{"compound": "Ti4Ir7Ge6", "space_group": "Im-3m", "system": "(310) surface", "method": "r2SCAN meta-GGA", "γ_surf [J m⁻²]": 1.96}
{"compound": "Ti-Cu compound TiCu", "space_group": "Pmma", "measured": "TiCu (P4/mmm): volume = 14.08 Å³/atom (diffraction)", "method": "MACE-MPA-0 (machine-learned potential)", "atomic volume [A^3/atom]": 14.4}
{"compound": "Ba2NdSbO6", "space_group": "R-3", "system": "O vacancy", "method": "DD-RSH-CAM", "remark": "further charges may be stable; 4f levels left out", "transition level (2+/0) above E_v [eV]": 3.91, "transition level (2+/0) below E_c [eV]": 3.23}
{"compound": "Ti8Al2C3N3", "space_group": "P3m1", "system": "Nb_Ti center (site 4 of 8), 12.5% Nb doping", "method": "DFT-LDA", "density of states within about 0.4 eV of the Fermi energy [states/eV per atom]": 0.362}